Simulation summary

## Cs₃IO₅ (space group Cmcm), fluorine substitutional on oxygen, Wyckoff position 8g (0.19, 0.75, 0.25), in equilibrium with the host's decomposition products
r2SCAN with HSE06 band edges results
formation energy with Fermi level at valence band top (charge +1): -0.41 eV
formation energy with Fermi level at valence band top (charge 0): 1.25 eV
formation energy with Fermi level at valence band top (charge -1): 3.66 eV

## chalcostibite CuSbS₂, under uniaxial strain of -1.5% in the [100] direction
HSE06 results
calculated smallest direct gap: 1.606 eV
measured: unstrained CuSbS2 (Pnma): smallest direct gap 1.45 eV (powder, diffuse reflectance)

## Co₅RbS₈ (space group C2/m)
r2SCAN shifted to the HSE06 gap results
refractive index at 589 nm (along b): 4.26
refractive index at 589 nm (along c): 4.71
refractive index at 589 nm (perpendicular to the bc plane): 4.98

## Sn₃CoSr (space group I4mm)
r²SCAN results
permittivity at 633 nm (ε1): -5.8
permittivity at 633 nm (ε2): 22

## P_Ge at the NiGe(212)/Ge(001) interface, 2D concentration of 1.55×10¹⁴ atoms per cm²
r²SCAN results
remark: the contact is strongly strained; the reference site may not be converged; an idealized interface; this method failed its lab check
segregation energy (from the interior of Ge): -1.24 eV
segregation energy (from the interior of NiGe): -0.23 eV
partition energy (inside NiGe less inside Ge): -1.01 eV

## Ta₄C₃N (space group Pm3̄m)
r²SCAN results
mean Bader charge (Ta): 2.00 e
mean Bader charge (C): -2.04 e
mean Bader charge (N): -1.88 e

## VRhS₃ (space group Pnma)
r2SCAN+rVV10 results
net moment: 0.0 μB/atom

## tetragonal Ru₂Ge₃, at the r2SCAN geometry
PBE0 results
calculated band gap: 1.4 eV
measured: band gap 0.34 eV (tetragonal high-temperature phase, high-temperature phase, gap derived from resistivity, resistivity vs temperature)

## Ge₄SSeTe₂ (space group R3m)
rev-vdW-DF2 results
lowest optical phonon at the zone centre (negative if imaginary): 44.86 cm⁻¹

## W₇V (space group R3̄m)
r²SCAN results
states at Fermi level with spin-orbit coupling: 0.36 per eV per atom
cohesive energy with spin-orbit coupling: 7.28 eV/atom

## Ti4C3 (space group C2/m)
rVV10 results
remark: doubtful: it includes the strain energy of another functional's geometry
energy of formation: -0.7 eV/atom

## amorphous Si74Mg18La8 oxynitride with 27% N
r2SCAN+rVV10 results
remark: a learned potential made the glass
density: 3.11 g/cm³

## NaFeF3 (space group Cmcm)
r2SCAN+U results
elastic constant (C11): 122 GPa
elastic constant (C12): 46.9 GPa
elastic constant (C13): 34.9 GPa
elastic constant (C22): 92.7 GPa
elastic constant (C23): 50.1 GPa
elastic constant (C33): 138 GPa

## α-InI₃O₉
r²SCAN results
hole mass (in the ab plane): 29 m_e
hole mass (along c): 6.0 m_e

## kesterite SnZnCu₂Se₄, iron substitutional on tin, defect formation energy minimized over growth conditions
r2SCAN with HSE06 band edges results
remark: further charges may be stable
formation energy with Fermi level at valence band top (charge -1): 1.05 eV
formation energy with Fermi level at valence band top (charge -2): 2.37 eV

## In₂ZnSe₄ (space group I4̄), neutral selenium monovacancy, in the selenium-rich limit
r2SCAN+rVV10 results
unrelaxed formation energy: 3.30 eV
change of net moment: 0.0 μB